{"compound": "tetragonal V2O5", "space_group": "P4_2/m, #84", "method": "r2SCAN+U, harmonic", "ratio of upper to lower edge of the lowest phonon band gap (r2SCAN+U, 1 if no gap)": 1.17, "zero-point vibrational energy (ZPVE) calculated with r2SCAN+U [meV per atom]": 78.5, "lattice vibrational entropy at 298 K from r²SCAN+U harmonic phonons [J/(mol K)]": 124.6, "experiment": "V2O5 (Pmmn): standard entropy = 131 J/(mol K) (298.15 K, evaluated compilation)"}